r2SCAN+D4 predicts that Ge2HS4Cl (P1) has a mean atomic volume of 22.9 Å³/atom. PET-MAD-S 1.6 (machine-learned potential) gives AlCu (P6̄m2) a mean atomic volume of 13.3 Å³/atom. Measurements on AlCu (C2/m) find a volume of 14.03 Å³/atom (diffraction). PBE gives cubic fluorite stannic oxide a mean atomic volume of 11.3 Å³/atom. As measured, SnO2 (P42/mnm) has a volume of 11.92 Å³/atom (diffraction). r2SCAN predicts that EuIr2Ge2 (I4/mmm) has a mean atomic volume of 18.4 Å³/atom. r2SCAN gives SrMn₂O₄ (Ama2) a mean atomic volume of 11.8 Å³/atom. r2SCAN predicts that Ca₂Mg₃Hg₃ (P6₃/mcm) (no spin) has a mean atomic volume of 26.9 Å³/atom. r2SCANh predicts that Li₄MgWO₆ (C2) has a mean atomic volume of 8.9 Å³/atom. PBE gives Zr2Zn (I4/mmm) a mean atomic volume of 20.5 Å³/atom. r2SCAN predicts that MoNiB₂ (Pnma) has a mean atomic volume of 9.1 Å³/atom. r2SCAN predicts that holmium tantalate (P2/c) has a mean atomic volume of 12.1 Å³/atom. r2SCAN+rVV10 predicts that MgAu₆Sb (P4/mmm) has a mean atomic volume of 18.1 Å³/atom. r2SCAN gives BYF (C2/m) a mean atomic volume of 14.0 Å³/atom.